DFT results

Crystal & Space group & System & Method & Result & experiment \\
\hline
Nb2RhZn & Pmmm & - & r2SCAN & formation energy relative to the convex hull 67 meV/atom; atomisation energy per atom 5.25 eV atom⁻¹; DOS at the Fermi level 0.57 per eV per atom; unrenormalized Sommerfeld coefficient γ$_0$ 5.36 mJ/(mol K²); theoretical density 9.38 g/cm3 & - \\
monoclinic Co$_2$IrLa & C2/m & - & PBEsol+DMFT & electronic specific heat coefficient C$_{el}$/T 56.84 mJ/(mol K²) & - \\
tetragonal palladium sulfide (PdS) & P4$_2$/mmc & - & PBEsol & coefficient of linear expansion at 300 K averaged over the three principal axes 3.435 ppm/°C; average Grüneisen parameter at 300 K 0.553; heat capacity C$_p$ at 300 K 43.80 J/(mol K); S at 298.15 K 56.08 J/(mol K) & PdS (P42/m): heat capacity = 43.64 J/(mol K) (298.15 K, adiabatic), standard entropy = 46 J/(mol K) (298 K) \\
half-Heusler BiDyNi & - & - & r2SCAN & C$_v$(50 K) 31.2 J/(mol K); C$_v$(100 K) 57.6 J/(mol K); C$_v$(200 K) 69.9 J/(mol K); C$_v$(298 K) 72.6 J/(mol K); C$_v$(600 K) 74.1 J/(mol K); C$_v$(1000 K) 74.7 J/(mol K) & - \\
Cu3Sn & P63/mmc & - & r2SCAN, quasi-harmonic to first order, at constant pressure, with the electrons' part, if any & r2SCAN isobaric heat capacity at 300 K 100.8 J/(mol K) & Cu3Sn (phase not stated): heat capacity = 101 J/(mol K) (298 K) \\
tetragonal Mg$_2$Ru$_2$Y & I4/mmm & - & PBEsol+DMFT & electronic specific heat coefficient C$_{el}$/T 22.345 mJ/(mol K²) & - \\
tetragonal AlCuFe & P4/nmm & - & PBEsol+DMFT & electronic specific heat coefficient C$_{el}$/T 30.15 mJ/(mol K²) & - \\
orthorhombic Al$_3$AuHf$_2$ & Fmmm & - & r2SCAN & formation energy relative to the convex hull 71 meV/atom; atomisation energy per atom 5.01 eV atom⁻¹; DOS at the Fermi level 0.28 per eV per atom; unrenormalized Sommerfeld coefficient γ$_0$ 3.90 mJ/(mol K²); theoretical density 9.93 g/cm3; E$_{form}$ (SOC) -0.534 eV atom⁻¹ & - \\
hexagonal CuGa$_3$Zr$_2$ & P6$_3$/mmc & - & r2SCAN & formation energy relative to the convex hull 52 meV/atom; atomisation energy per atom 4.51 eV atom⁻¹; DOS at the Fermi level 0.49 per eV per atom; unrenormalized Sommerfeld coefficient γ$_0$ 6.96 mJ/(mol K²); theoretical density 7.66 g/cm3 & - \\
tetragonal CsFeSb & P4/nmm & pressurized to 8 GPa & PBEsol+DMFT & electronic specific heat coefficient C$_{el}$/T 12.918 mJ/(mol K²) & - \\
AgAuF6 & R-3 & - & r2SCAN & vibrational entropy at 50 K 42.4 J/(mol K); vibrational entropy at 100 K 96.0 J/(mol K); vibrational entropy at 200 K 185.6 J/(mol K); vibrational entropy at 298 K 250.4 J/(mol K); vibrational entropy at 600 K 379.2 J/(mol K); vibrational entropy at 1000 K 478.4 J/(mol K) & - \\
tetragonal CCoY & P4/mmm & - & PBEsol+DMFT at 600 K with a fixed double counting, paramagnetic & DMFT gap in the paramagnetic phase 0.0 eV; m*/m$_{DFT}$ from DMFT 2.53; Sommerfeld constant per formula unit calculated within DMFT 28.0 mJ/(mol K²); maximum DMFT instantaneous local moment √⟨m_z²⟩ 1.55 Bohr magnetons; largest long-lived local moment along one axis in paramagnetic DMFT 0.70 Bohr magnetons & CCoY (P42/mmc): band gap = 0 eV (a metal, no gap), Sommerfeld coefficient = 14.01 mJ/(mol K²) \\